Reported measurements

According to lab measurements, PbCN2 (Pna21, Z = 4, diffraction) has a unit-cell volume of 252 Å³.
In the laboratory, TbPO4 (zircon, I41/amd, Z = 4) shows a unit-cell volume of 292 Å³.
In the laboratory, BaTi0.5Mn0.5O3 (12R-type perovskite, R-3m, hexagonal axes, Z = 12, 300 K, hexagonal setting, neutron powder diffraction) shows a unit-cell volume of 783 Å³.
According to lab measurements, MnAl2O4 (galaxite, spinel, Fd-3m, Z = 8, 298 K, X-ray diffraction) has a unit-cell volume of 563 Å³.
In the laboratory, K3VO4 (I-42m, 16 atoms per cell, diffraction) shows a unit-cell volume of 285 Å³.
In the laboratory, GdPtMg (P-62m, Z = 3) shows a unit-cell volume of 193 Å³.
In the laboratory, Os3Be17 (Ru3Be17 type, Im-3, Z = 8) shows a unit-cell volume of 1460 Å³.
In the laboratory, K2Ge3As3 (Pnnm, 32 atoms per cell, 100 K, diffraction) shows a unit-cell volume of 864 Å³.
According to lab measurements, AlBiTeCl4 (I-4, Z = 8, diffraction) has a unit-cell volume of 1720 Å³.
In the laboratory, UPt3 (P63/mmc, Z = 2, X-ray powder diffractometry) shows a unit-cell volume of 140 Å³.
In the laboratory, MgSb2O4 (P42/mbc, 28 atoms per cell) shows a unit-cell volume of 427 Å³.
In the laboratory, PbClF (P4/nmm, 6 atoms per cell, diffraction) shows a unit-cell volume of 122 Å³.
According to lab measurements, ThNi2H2 (P6/mmm, 5 atoms per cell, diffraction) has a unit-cell volume of 51 Å³.
In the laboratory, CrTe (NiAs type, P63/mmc, Z = 2) shows a unit-cell volume of 86 Å³.
According to lab measurements, Cs3MnCl5 (Cs3CoCl5 type, I4/mcm, 36 atoms per cell) has a unit-cell volume of 1270 Å³.
In the laboratory, Lu8CoIn3 (P63mc, 24 atoms per cell, X-ray powder diffraction) shows a unit-cell volume of 602 Å³.
According to lab measurements, C2H4ON5 (P-1, Z = 4, 296 K, diffraction) has a unit-cell volume of 452 Å³.
According to lab measurements, H4C5SN (C2221, Z = 8, 120 K, diffraction) has a unit-cell volume of 980 Å³.
In the laboratory, FeHf2 (NiTi2 type, Fd-3m, 96 atoms per cell) shows a unit-cell volume of 1750 Å³.
According to lab measurements, MnH4CSeN (Pbca, 64 atoms per cell, 293 K, diffraction) has a unit-cell volume of 786 Å³.
In the laboratory, BaTiS3 (2H-BaNiO3 type, P63/mmc, 10 atoms per cell) shows a unit-cell volume of 230 Å³.
According to lab measurements, CdTe (F-43m, 8 atoms per cell) has a unit-cell volume of 272 Å³.
According to lab measurements, NbS2 (2H, P63/mmc, 6 atoms per cell) has a unit-cell volume of 114 Å³.
According to lab measurements, Ba2ScIrO6 (Fm-3m, Z = 4, 4 K, neutron powder diffraction) has a unit-cell volume of 538 Å³.